At the r2SCAN+U level, monoclinic iron(III) phosphate shows a calculated band gap of 3.02 eV.
According to HSE06, C13H7F4N [P21] has a calculated band gap of 3.04 eV.
At the r2SCAN+rVV10 level, In2Ge2S3 [P-3m1] shows a calculated band gap of 0.00 eV.
At the r2SCAN level, La2Pt4Ga3P [P-4m2] shows a calculated band gap of 0.00 eV.
At the r2SCAN+U level, FeSi3O8 [P2] shows a calculated band gap of 0.47 eV.
At the PBEsol+SOC level, CrMn2Si [Fm-3m] (on the lattice of WMn2Si) (remark: doubtful) shows a calculated band gap of 0.00 eV.
According to HSE06+D3(BJ), TiTa2NbS8 [P2/m] (+5.4% shear strain between [100] and [001]) has a calculated band gap of 0.00 eV.
At the r2SCAN level, a (11-20) slab of HfCu2 [P6/mmm] (8.4 Å film) shows a calculated band gap of 0.00 eV.
According to r2SCAN, TmRh2Si2 [I4/mmm] (remark: 4f levels left out) has a calculated band gap of 0.00 eV.
At the BEEF-vdW level, Ta4ReSe10 [Cm] shows a calculated band gap of 0.00 eV.
According to PBEsol, AgIO3 [R3m] has a calculated band gap of 1.75 eV. As measured, AgIO3 (Pca21) has a band gap of 3.4 eV (approximate value).
At the an optimally tuned hybrid with spin-orbit coupling level, Sr2LaGa11O20 [Cm] shows a calculated band gap of 5.68 eV.
According to HSE06, MgP4 (magnesium tetraphosphide) [P21/c] has a calculated band gap of 1.18 eV.
According to rVV10, Tl2Hg3S4 [C2/c] has a calculated band gap of 1.30 eV. In experiments on it, the optical gap is 2.05 eV (at an unstated temperature).
At the r2SCAN level, ZnBe3O4 [I-42m] shows a calculated band gap of 5.16 eV.
According to HSE06, RhPtAg [P2/m] has a calculated band gap of 0.00 eV.